Simulation summary

| compound | space group | case | functional | remark | result | observed |
|---|---|---|---|---|---|---|
| C30H26Cu3N4O10 | P-1, No. 2 | - | HSE06 | - | calculated Eg^dir 2.14 eV | - |
| O3 Pr1 Sc1 | Pnma, No. 62 | - | HSE06 | 4f levels left out | calculated Eg^dir 6.09 eV | band gap = 4.74 eV |
| YSc3C2S2 | P3m1 | - | HSE06 | - | calculated Eg^dir 1.20 eV; calculated fundamental gap including spin–orbit effects 0.46 eV | - |
| NaAgS2O3·H2O | Pc, No. 7 | - | r2SCAN | - | calculated Eg^dir 2.38 eV | - |
| Al3 B1 C1 | P63/mmc, No. 194 | - | HSE06 | - | calculated Eg^dir 2.35 eV; calculated fundamental gap including spin–orbit effects 0.99 eV | - |
| Na3 P1 | P213, No. 198 | no spin | r2SCAN | - | calculated Eg^dir 1.20 eV | - |
| Rb3 S6 Sc1 Y2 | C2/m, No. 12 | - | HSE06 | - | calculated Eg^dir 3.54 eV; calculated fundamental gap including spin–orbit effects 3.06 eV | - |
| Ga1 H5 Sr1 | Pnma, No. 62 | - | HSE06 | - | calculated Eg^dir 4.74 eV; calculated fundamental gap including spin–orbit effects 4.60 eV | - |
| Rb3Tl3PbO8 | R-3m | - | HSE06 | - | calculated Eg^dir 2.24 eV; calculated fundamental gap including spin–orbit effects 2.12 eV; calculated minimum direct band gap with spin-orbit coupling 2.20 eV | - |
| chalcopyrite BeSnAs2 | - | - | HSE06 | - | calculated Eg^dir 1.53 eV; ρ 5.22 g/cm³; decomposition energy (negative if stable) -63 meV per atom | - |
| CdI2-type MnI2 | - | on the r2SCAN+U+rVV10 structure | GLLB-SC | - | calculated Eg^dir 4.51 eV | MnI2 (P-3m1): band gap = 4.4 eV (film, 1 layer, scanning tunnelling microscopy and spectroscopy) |
| C2H8Cl2MnN4O2 | Iba2, No. 45 | - | r2SCAN+rVV10 | - | calculated Eg^dir 3.57 eV | - |